Computed values

## Zr2Pt2Bi (space group P4/mbm)
r²SCAN results
theoretical band gap with spin-orbit coupling: 0.00 eV

## Fe3Al4 (space group I4/mmm), (100) slab, 5.9-Å-thick slab
HISS results
remark: doubtful: it includes the strain energy of another functional's geometry
surface energy: 1.63 J/m2

## MoN (space group Pnma)
HSE06 results
theoretical band gap: 0.00 eV
measured: MoN (P63mc): band gap = 0 eV (a metal, no gap)

## MgHfBi (space group P4/nmm)
PBEsol results
lowest optical phonon at the zone centre (negative if imaginary): 65.54 cm⁻¹

## SrAg2CoF8 (space group P1)
r²SCAN+U results
energy above hull: 26 meV/atom
density: 5.18 g/cm³

## NaBa3BiO6 (space group R-3c)
r²SCAN with spin–orbit coupling results
valence spin splitting: 0.00 meV
valence spin splitting coefficient α: 0.00 eV Å
conduction spin splitting: 0.00 meV
conduction spin splitting coefficient α: 0.00 eV Å

## Hf2MoRu (space group P4/mmm)
HSE06 results
density of states within about 0.2 eV of the Fermi level: 0.684 states/eV per atom
mean Fermi velocity: 5.761 10⁵ m/s

## Ti3Pt5 (space group Ibam)
r²SCAN results
mean Bader charge (Ti): 1.63 e
mean Bader charge (Pt): -0.98 e

## BaPt2Zn2 (space group I4/mmm)
r²SCAN results
lowest optical phonon at the zone centre (negative if imaginary): 63.78 cm⁻¹

## HfTiCo2Ge4 (space group P4mm)
MACE-MPA-0 (machine-learned potential) results
formation energy: -0.43 eV/atom

## SrY2MnN4 (space group Cmcm)
r²SCAN results
remark: metallic, and in good metals electrons carry most of the heat
bulk over shear modulus: 1.73
longitudinal sound speed: 6.64 km/s
transverse sound speed: 3.79 km/s
mean sound speed: 4.21 km/s
Debye temperature: 511 K
minimum lattice thermal conductivity: 1.3 W/(m K)

## Sr3Lu2O6 (space group I4/mmm)
r²SCAN results
electron mass (in the ab plane): 0.42 m_e
electron mass (along c): 0.45 m_e

## LaVOTe2 (space group C2/m)
r²SCAN results
states at the Fermi level: 0.38 per eV per atom

## Sr8Pt7HfTe8O48 (space group P312)
r²SCANh results
net magnetic moment: 0.00 μB/atom

## defect pyrochlore PbSnO3
r²SCAN results
colour CIELAB (L*): 47
colour CIELAB (a*): -2
colour CIELAB (b*): -2
colour CIELAB (C*): 2

## Cs2ReBr2Cl4 (space group I4/mmm)
r²SCAN+rVV10 results
mean spins with what they induce (Re): 3 μB